## elpasolite LaNaCs2I6
HSEsol results
calculated smallest valence-to-conduction band separation at the same k-point: 4.19 eV
crystal density: 4.17 g/cm^3
decomposition energy ΔE_d (compound minus competing phases): 24 meV atom⁻¹
experiment: LaNaCs2I6 (elpasolite): density 4.2 g/cm³ (approximate value, Ce-doped)

## tetragonal CrB
PET-OMAD-S (machine-learned potential) results
bulk elastic modulus: 277 GPa
experiment: CrB (Cmcm): bulk modulus 269 GPa (powder, X-ray diffraction under hydrostatic compression)

## Sn3SbP4 (space group Pm-3m)
r2SCAN meta-GGA results
crystal density: 5.81 g/cm^3
total DOS at the Fermi energy: 0.294 per eV per atom

## TiHfH4 (space group No. 123)
WC results
density of states within about 0.4 eV of the Fermi energy: 0.308 states/eV per atom

## Co2CaB2 (space group No. 70)
DFT (PBE) results
crystal density: 4.90 g/cm^3
decomposition energy ΔE_d (compound minus competing phases): -8 meV atom⁻¹
cohesive energy (E_coh): 5.25 eV/atom
total DOS at the Fermi energy: 0.23 per eV per atom

## Al2NbTi (space group No. 119)
DFT (PBEsol) results
density of states within about 0.2 eV of the Fermi energy: 0.677 states/eV per atom
mean Fermi velocity ⟨v_F⟩: 3.279 10⁵ m/s
G_H: 68.04 GPa
Hill-averaged Young's modulus: 174.9 GPa
C11: 193.1 GPa
C12: 149.7 GPa

## PtAs2 (space group No. 205)
DFT (PBEsol) results
remark: without LO-TO splitting
highest optical phonon frequency at Γ: 281 cm-1

## Cu3SbTe4 (space group No. 215)
PET-OMAD-S (machine-learned potential) results
G_H: 13.98 GPa
Hill-averaged Young's modulus: 38.26 GPa
C11: 62.40 GPa
C12: 41.48 GPa
C44: 16.98 GPa
ν_H: 0.368

## BaLi4N2(110) slab (space group No. 141), d_slab = 5.4 Å
DFT (PBEsol) results
calculated band gap: 0.00 eV

## BiBO3 (space group No. 160)
r2SCAN+rVV10 results
crystal density: 7.44 g/cm^3
decomposition energy ΔE_d (compound minus competing phases): 46 meV atom⁻¹
cohesive energy (E_coh): 5.44 eV/atom

## TiZrSe3Te (space group No. 6), ultrathin sheet, 2-layer slab
PBE+D3(BJ) results
cleavage energy E_cl: 0.53 J/m^2

## Pd5Au2Bi (space group I4/mmm)
r2SCAN+rVV10 results
crystal density: 14.29 g/cm^3
cohesive energy (E_coh): 4.19 eV/atom
total DOS at the Fermi energy: 0.423 per eV per atom

## orthorhombic SnPd2
r2SCAN meta-GGA results
crystal density: 10.91 g/cm^3
decomposition energy ΔE_d (compound minus competing phases): -12 meV atom⁻¹
cohesive energy (E_coh): 4.35 eV/atom
total DOS at the Fermi energy: 0.36 per eV per atom
experiment: density 11.08 g/cm³ (paolovite, calculated from cell, X-ray)

## ZrCuSi2 (space group P4/nmm)
r2SCAN meta-GGA results
formation energy: -0.54 eV/atom

## InTlRb2Te4 (space group No. 121)
r2SCAN+rVV10 results
magnetic moment per atom: 0.00 μB/atom

## CsAs2F7 (space group No. 12)
r2SCAN meta-GGA results
mean atomic volume: 18.5 Å^3/atom

## Co2Bi2Sr3O9 (space group No. 44)
r2SCAN meta-GGA results
crystal density: 6.55 g/cm^3
decomposition energy ΔE_d (compound minus competing phases): 84 meV atom⁻¹
cohesive energy (E_coh): 4.75 eV/atom
total DOS at the Fermi energy: 0.18 per eV per atom

## HgLi6 (space group No. 148)
r2SCAN meta-GGA results
mean atomic volume: 18.4 Å^3/atom

## GaCa3N3 (space group No. 44)
r2SCAN meta-GGA results
remark: without LO-TO splitting
highest optical phonon frequency at Γ: 609 cm-1

## KNaSiO3 (space group P21)
r2SCAN meta-GGA results
mean atomic volume: 14.3 Å^3/atom

## NbMn2O3F3 (space group No. 4)
r2SCAN+U results
formation energy: -2.86 eV/atom

## RuYSi (space group No. 129), non-spin-polarized
r2SCAN meta-GGA results
calculated band gap: 0.00 eV

## Li3CsF4 (space group No. 221)
DFT (PBE) results
remark: doubtful: the cell and its end members may not have kept one structure
ΔE_mix vs. Fm-3m LiF and Fm-3m CsF: 576.2 meV atom⁻¹

## NiRhF8 (space group P-1)
r2SCAN+U results
calculated smallest valence-to-conduction band separation at the same k-point: 0.44 eV